First-principles data

HgZnSe2 (Pmn21) by HSE06 + SOC => undoped Seebeck coefficient (a, 600 K) -297 μV/K, undoped Seebeck coefficient (a, 900 K) -229 μV/K, undoped Seebeck coefficient (b, 600 K) -635 μV/K, undoped Seebeck coefficient (b, 900 K) -439 μV/K, undoped Seebeck coefficient (c, 600 K) -625 μV/K, undoped Seebeck coefficient (c, 900 K) -416 μV/K
γ-TaNO, under +2.25% shear between [100] and [010] by revTPSS => computed smallest direct gap 2.489 eV [observed: unstrained TaNO (C2/m): smallest direct gap 2.59 eV (powder, optical)]
hexagonal Ga2S3 (P61), Ni on Ga's site, site 6a at 0.02 0.36 0.66, in the growth that favours it most by r2SCAN with HSE06 band edges => formation energy with Fermi level in mid gap 0.56 eV
non-crystalline 26.7Ta₂O₅·26La₂O₃·47.3HfO₂ by r2SCAN+rVV10 (remark: a learned potential made the glass) => Cahill-Pohl minimum thermal conductivity at 300 K 0.77 W/(m K), Cahill-Pohl minimum thermal conductivity at high temperature 0.83 W/(m K), longitudinal speed of sound 4.36 km/s, transverse speed of sound 2.19 km/s
YSnSi (Cmcm) by DFT (r2SCAN) => states at the Fermi level per eV per atom of its element (Y 4d) 0.52, states at the Fermi level per eV per atom of its element (Sn 5s) 0.034, states at the Fermi level per eV per atom of its element (Sn 5p) 0.36, states at the Fermi level per eV per atom of its element (Si 3p) 0.22
orthorhombic BaCa₂PdO₅ (#71), electrons as charge carriers by HSE06 + SOC => Seebeck coefficient at 600 K (doping 1e+18 per cm³) -604 μV/K, Seebeck coefficient at 600 K (doping 1e+19 per cm³) -408 μV/K, Seebeck coefficient at 600 K (doping 1e+20 per cm³) -230 μV/K, Seebeck coefficient at 600 K (doping 1e+21 per cm³) -73 μV/K
orthorhombic VW₂Mo (#71) by DFT (r2SCAN) => volume 15.2 Å³ per atom
rhombohedral SrMg₂Ag₂Sn₂ (#166) by SCAN+rVV10 => computed band gap 0.00 eV
cubic TiCo₂Cu (#225) by DFT (r2SCAN) => absorption of a small sphere in water (400 to 700 nm) 11 μm²/μm³, absorption of a small sphere in water (700 to 1350 nm) 5.2 μm²/μm³
LiVO2(TeO3) (P212121), V vacancy, in the growth that favours it most by r2SCAN with HSE06 band edges => formation energy with Fermi level in mid gap 4.78 eV
triclinic YSc₃Hf (#2) by DFT (r2SCAN) => electrons per atom (filled shells, Y 4d) 2.3, band centre from the Fermi level (filled shells, Y 4d) -1.13 eV, electrons per atom (filled shells, Sc 3d) 1.8, band centre from the Fermi level (filled shells, Sc 3d) -0.88 eV, electrons per atom (filled shells, Hf 5d) 3.1, band centre from the Fermi level (filled shells, Hf 5d) -0.97 eV
Cu2Te2Se5 (C2/m) by r2SCAN+rVV10 => reflectance (450 nm) 49 %, reflectance (550 nm) 51 %, reflectance (633 nm) 51 %, reflectance (650 nm) 51 %
tetragonal NdCoSi₃ (#107) by DFT (r2SCAN) => percent change of axes for 1 percent of volume (a) 0.35, percent change of axes for 1 percent of volume (c) 0.29
2-manganese tetraphosphide (#2), arsenic substitutional on phosphorus (As_P), 2i site at (0.3, 0.65, 0.42) by r2SCAN with HSE06 band edges => unpaired electrons (charge 0) 0.00, unpaired electrons (charge -1) 1
tetragonal Ca₂CuIn₈ (#123) by DFT (r2SCAN) => resistivity times mean free path along worst axis 16.4 ×10⁻¹⁶ Ω m²
monoclinic Sr₄Au₂Bi₅ (#10) by r2SCAN+rVV10 => unscreened plasma energy of free electrons 4.48 eV, least unscreened plasma energy over polarisations 2.77 eV, lowest plasmon 2.88 eV, width of clear window above plasmon 0.00 eV, plasmonic quality −ε1/ε2 at 633 nm 0.43, sunlight absorbed by an opaque piece 35 %